Simulation summary

monoclinic GdNbO₄ [C2/c], Ir replacing Nb (Ir_Nb), sublattice concentration 1/4 by DFT-PBEsol (remark: doubtful) -> total spin magnetic moment of the cell 30 μB
orthorhombic NiAsSe [Pca2₁] by DFT (r2SCAN) -> nearest-neighbour Ni–As distance 2.40 angstrom, nearest-neighbour Ni–Se distance 2.45 angstrom
Im3̄m Li(100)/I4₁/a SrZnF₄(001) by r²SCAN+rVV10 -> shortest nearest-neighbor distance across the interface 1.76 angstrom, dipole-induced potential shift at the interface -0.69 eV
tavorite LiNi(SO₄)F by r²SCAN+U -> C44 48.4 GPa, C55 31.4 GPa, C66 25.8 GPa, C14 11.3 GPa, C15 -3.3 GPa, C16 -14.3 GPa
trigonal Au₂ZnGa₂ [P3̄m1] by DFT (r2SCAN) -> formation energy per atom -0.2 eV atom⁻¹
PbSn3Te4 [Cmmm] by r²SCAN+rVV10 -> per-atom electron population of the occupied Pb(6s) states 1.9, mean energy of the filled lead 6s states measured from the valence band edge -8.46 eV, per-atom electron population of the occupied Pb(6p) states 1.9, per-atom electron population of the occupied Sn(5s) states 1.9, mean energy of the filled tin 5s states measured from the valence band edge -6.67 eV, per-atom electron population of the occupied Sn(5p) states 1.9
half-Heusler MnIrSn by DFT-PBE -> spin magnetic moment of Mn 3.51 μB
monoclinic Fe₂Ge₃O₈ [C2/m] by r²SCAN+U -> per-atom electron population of the occupied Fe(3d) states 6.2, mean energy of the filled iron 3d states measured from the valence band edge -3.32 eV, per-atom electron population of the occupied Ge(4s) states 0.6, mean energy of the filled germanium 4s states measured from the valence band edge -9.26 eV, per-atom electron population of the occupied Ge(4p) states 0.9, mean energy of the filled germanium 4p states measured from the valence band edge -6.24 eV
tetragonal TaCoGa₅ [P4/mmm] by DFT (r2SCAN) -> volume 15 A^3/atom
orthorhombic V₆Cr₅Ni [Immm] by DFT (r2SCAN) -> m(Ni) -0.36 μB
HfSiO4 [I41/amd], Al on Si's site next to Y on Hf's site by DFT (r2SCAN) -> relative energy of the most stable configuration found at 4.65 Å separation (q = -2, closest pair set to zero) -0.26 eV
monoclinic KCr(SeO₄)₂ [C2/m] by DFT (r2SCAN) -> formation energy per atom -1.3 eV atom⁻¹
rhombohedral SrAl₂O(BO₃)₂ [R3̄c] by hybrid DFT (HSE06) -> computed bandgap energy 6.4 eV
trigonal Ba₃CeSn₂O₉ [P3̄m1] by DFT (r2SCAN) -> EFG tensor eigenvalue V_zz for Ce -4.83 ×10²¹ V/m², quadrupole asymmetry parameter for cerium 0.00, EFG tensor eigenvalue V_zz for Sn 0.94 ×10²¹ V/m², quadrupole asymmetry parameter for tin 0.00
monoclinic BaIn₂P₂ [P2₁/m] by r²SCAN+rVV10 -> formation energy per atom -0.8 eV atom⁻¹
monoclinic Al₈P₃As₄Sb [Pm] by hybrid DFT (HSE06) -> computed max. energy gap near E_F 1.566 eV, computed occupied-unoccupied gap 1.566 eV
rhombohedral Ba₃ScRhO₆ [R3̄c] by DFT (r2SCAN) -> volume 15 A^3/atom
Mg3ZnGa3 [C2/m], (010) surface by DFT-PBEsol -> workfunction 4.1 eV
RbTlGe2Cl6 [R3] by PET-OMAD-S (machine-learned potential) -> arithmetic mean of the Voigt and Reuss shear moduli 4.01 GPa, Young's modulus E in the Hill approximation 10.66 GPa, elastic stiffness coefficient c11 14.37 GPa, elastic stiffness coefficient c12 8.81 GPa, elastic stiffness coefficient c13 7.73 GPa, elastic stiffness coefficient c33 15.45 GPa
La2GeI2 [R-3m] by r²SCAN+rVV10 -> nearest-neighbour La–Ge distance 3.08 angstrom, nearest-neighbour La–I distance 3.30 angstrom
rhombohedral Rb₃NbPoSe₃ [R3m] by hybrid DFT (HSE06) -> computed lowest direct bandgap 2.44 eV, bandgap calculated with spin–orbit coupling (SOC) 1.99 eV, computed minimum vertical band gap in the presence of SOC 1.99 eV
C14 ZrV₂ by DFT (r2SCAN) -> volume 17 A^3/atom; vs observed: ZrV2 (Fd-3m): volume = 17.23 Å³/atom (diffraction)
monoclinic HfTi₂NiPd₃As₄ [Pm] by DFT (r2SCAN) -> per-atom electron population of the occupied Hf(5d) states 3.1, occupied Hf 5d band center relative to the Fermi level -3.25 eV, per-atom electron population of the occupied Ti(3d) states 2.9, occupied Ti 3d band center relative to the Fermi level -2.34 eV, per-atom electron population of the occupied Ni(3d) states 8.9, occupied Ni 3d band center relative to the Fermi level -2.23 eV
Cu2As2O7 [C2/m] by r²SCAN+U -> density ρ 4.79 g/cm3, energy relative to competing phases 15 meV/atom; vs observed: Cu2As2O7 (monoclinic): density = 4.67 g/cm³
orthorhombic Ba₂ScGaS₅ [Cmc2₁] by r²SCAN+rVV10 -> bulk modulus B_0 50 GPa
orthorhombic Nd₂Ti₃O₈Cl₂ [Pbcn] by DFT (r2SCAN) (remark: 4f levels left out) -> computed bandgap energy 3.5 eV
Cs3CoCl5 [I4/mcm] by r²SCAN+U+rVV10 -> 1D u_rms(Cs) at 0 K 0.051 angstrom, 1D u_rms(Co) at 0 K 0.052 angstrom, 1D u_rms(Cl) at 0 K 0.070 angstrom
hexagonal Pb₅(PO₄)₃Cl [P6₃/m] by DFT (r2SCAN) -> valence-band hole effective mass within the ab plane 1.6 m_0, hole effective mass along the c axis 1.2 m_0
Y2Ti4O11 [C2/c], at 300 K by DFT (r2SCAN) -> ω at 50% κ_ph accumulation (100 nm grains) 77 cm^-1, ω at 90% κ_ph accumulation (100 nm grains) 298 cm^-1
Ca2WTeO8 [P2/c], neutral O vacancy by DFT (r2SCAN) -> M_tot(with vacancy) − M_tot(pristine) 0.00 μB
monoclinic Y₄In₅Ga₂ [P2/m] by DFT (r2SCAN) -> imaginary part of the dielectric constant due to interband transitions at 0.5 eV 65, imaginary part of the dielectric constant due to interband transitions at 0.75 eV 47, imaginary part of the dielectric constant due to interband transitions at 1 eV 30, imaginary part of the dielectric constant due to interband transitions at 1.25 eV 29, imaginary part of the dielectric constant due to interband transitions at 1.5 eV 23, imaginary part of the dielectric constant due to interband transitions at 2 eV 20
orthorhombic Sr₈In₂Si [Immm] by DFT (r2SCAN) -> per-atom electron population of the occupied In(5s) states 1.6, occupied In 5s band center relative to the Fermi level -5.05 eV, per-atom electron population of the occupied In(5p) states 3.8, occupied In 5p band center relative to the Fermi level -0.95 eV, per-atom electron population of the occupied Si(3p) states 4.2, occupied Si 3p band center relative to the Fermi level -1.70 eV